Compound; Space group; Case; Theory; Remark; Result; lab value
YMn3Al4O12; Im-3; (211) surface, ending in O over YAl (out of YMnAl2), O, O and O and, on the other side, ending in O over MnAl (out of YMnAl2) and O; r2SCAN+U; -; "mean E_surf 1.85 J/m^2; position of filled surface states above the valence band edge 0.73 eV; E_CBM − ESS (lowest unoccupied surface state) 0.62 eV; directionally averaged mean tensile surface stress f 0.3 N/m"; -
AlWO4; C2/m; -; HISS; -; "calculated maximum gap around the Fermi energy 2.913 eV; calculated E_gap (HOMO-LUMO) 2.913 eV"; -
α-AlLiO2; R-3m; -; r2SCANh; -; static dielectric constant 11; -
Ni2CoSc3; Cmmm; -; r2SCAN + spin-orbit coupling; -; spin-only saturation magnetization μ₀M_s 0.13 T; -
DyRbS2; R-3m; Mg atom occupying a Dy lattice site (Mg_Dy); r2SCAN+rVV10 with HSE06 band edges; -; "non-4f unpaired-electron count for net charge +1 0.00; non-4f unpaired-electron count for net charge 0 1; non-4f unpaired-electron count for net charge -1 0.00"; -
In2Ba5P6; Pbam; -; r2SCAN+rVV10; -; CBM effective mass 0.44 m_0; -
MgSiAsP; Cc; O atom occupying a P lattice site (O_P); r2SCAN with HSE06 band edges; -; emission FWHM at 300 K for hole capture in charge state 0 0.37 eV; -
Cs3BaP2O8; C2/m; -; HSE06; -; magnitude of the largest O magnetic moment within atomic spheres 0.27 μB; -
NiPdIr2; R-3m; -; MACE-MPA-0 (machine-learned potential); without LO-TO splitting; highest phonon wavenumber at q = 0 (without LO–TO splitting) 236 cm-1; -
NaAuCl4; Cmc21; -; r²SCAN; -; "density 3.65 g/cm^3; ΔE vs. competing phases 26 meV per atom; atomization energy per atom 2.59 eV per atom"; -
WO3; Im-3; -; r²SCAN; -; "shear modulus 89.5 GPa; E-modulus 162 GPa; Poisson ratio (ν) -0.10; density 7.37 g/cm^3; bulk modulus (K) 45.2 GPa; universal elastic anisotropy (AU) 0.23"; WO3 (P21/c): density = 7.27 g/cm³, bulk modulus = 27 GPa
Co4AlTa; F-43m; -; r2SCAN+rVV10; -; calculated band gap 0.0 eV; -
La2MgAl; Fm-3m; -; r²SCAN; -; E_f -0.3 eV per atom; -
Ir3WO8; R-3; -; TPSS; -; density of electronic states g(E) within roughly 0.4 eV on either side of the Fermi level 0.320 states/eV per atom; -
CuAl2; I4_1/amd; -; PET-OMAD-S (machine-learned potential); -; cell volume per atom 15 Å³ per atom; CuAl2 (I4/mcm): volume = 14.96 Å³/atom (diffraction)
BiBaNa; P-62m; -; r2SCAN + spin-orbit coupling; The undoped crystal's own electrons and holes change the coefficient by 10 μV/K or more up to 10¹⁸ per cm³ at 600 K and up to 10¹⁹ at 900 K, and the second set's often at heavier doping and lower temperature too. Those values, of which some even have their sign reversed, hang on the gap, and on giving electrons and holes the same relaxation time. r2SCAN usually makes a gap too narrow. HSE06 gives these bands a gap of 0.47 eV; "undoped Seebeck coefficient α at 300 K (scattering rate ∝ DOS) -816 μV K⁻¹; undoped Seebeck coefficient α at 600 K (scattering rate ∝ DOS) -436 μV K⁻¹; undoped Seebeck coefficient α at 900 K (scattering rate ∝ DOS) -290 μV K⁻¹"; -
HgK6S4; P6_3mc; -; r2SCAN+rVV10; -; E_f -1.2 eV per atom; -
PdFe2; Fd-3m; -; r²SCAN; -; E_f 0.0 eV per atom; -
In7Sr2Si; P-4m2; -; r²SCAN; -; "electric field gradient Vzz at Sr 0.75 ×10²¹ V/m²; electric field gradient asymmetry η at the strontium nucleus 0.62; absolute value of eQV_zz/h at the strontium nucleus 5.50 MHz; highest Sr NQR frequency 0.888 MHz; electric field gradient Vzz at Si -3.49 ×10²¹ V/m²; electric field gradient asymmetry η at the silicon nucleus 0.00"; -
C26H28O2S4; P-1; -; r2SCAN+rVV10; -; valence-band separation Ev1 − Ev2 1.17 eV; -
BaB2S4; Cc; -; r²SCAN; -; "Frohlich constant for electrons 3.18; electron-polaron binding energy Eb 74 meV; electron polaron mass 2.4 m_0; mean longitudinal optical phonon energy 22 meV"; -
Pr6Fe13Ag; I4/mcm; -; r²SCAN; -; cell volume per atom 19 Å³ per atom; -
La2AuZn3; Fmmm; -; r²SCAN; -; "reflectivity (450 nm) 52 %; reflectivity (550 nm) 64 %; reflectivity (633 nm) 66 %; reflectivity (650 nm) 67 %"; -
WOF3; P2_12_12_1; T = 600 K; r2SCAN+U; -; "median mean free path (MFP) of heat-conducting phonons 6.3 nm; median group velocity of heat-carrying phonons 1.9 km s⁻¹; median heat-carrier lifetime 3.7 ps"; -
Cu3VS3Se; R3m; -; HSE06; -; calculated band gap 1.9 eV; -
AgCsCl3; I4/mmm; p-type transport; r2SCAN + spin-orbit coupling; The undoped crystal's own electrons and holes change the coefficient by 10 μV/K or more up to 10²¹ per cm³ at 300 K, up to 10²¹ at 600 K and up to 10²¹ at 900 K, and the second set's often at heavier doping and lower temperature too. Those values, of which some even have their sign reversed, hang on the overlap, and on giving electrons and holes the same relaxation time. r2SCAN can close a real gap. HSE06 gives these bands no gap; "peak thermoelectric power factor per relaxation time at 300 K 0.064 ×10¹⁰ W/(m K² s); peak thermoelectric power factor per relaxation time at 600 K 0.73 ×10¹⁰ W/(m K² s); peak thermoelectric power factor per relaxation time at 900 K 1.4 ×10¹⁰ W/(m K² s)"; -
SnZnCa; P6_3mc; -; r²SCAN; -; "ratio of absorption cross-section to particle volume for a small sphere suspended in water at wavelengths of 400 to 700 nm 8.9 μm²/μm³; ratio of absorption cross-section to particle volume for a small sphere suspended in water at wavelengths of 700 to 1350 nm 1.3 μm²/μm³"; -
alpha-GaAgO2; -; -; revPBE+D3; -; E_f -1.2 eV per atom; -
RhThH6; R-3m; -; r²SCAN; -; "color coordinate L* 49; a* (CIELAB colour) 0.00; yellowness (b*) 2; C* 2"; -
BaScSb; P4/nmm; -; r2SCAN+rVV10; -; "ε′(633 nm) 5.6; ε″(633 nm) 6.3"; -
SrHOCl; C2/m; -; HSE06; -; "unit cell dimension a 10.40 Å; cell length b 4.230 Å; lattice parameter c 7.203 Å; density 3.045 g/cm^3; mean nearest-neighbor separation 1.821 Å; lattice angle β of the conventional cell 105.5 degrees"; -
PuBi2Tl3Te6; C2/m; -; r2SCAN+rVV10; -; "calculated minimum direct energy gap 0.64 eV; calculated band gap with SOC 0.19 eV"; -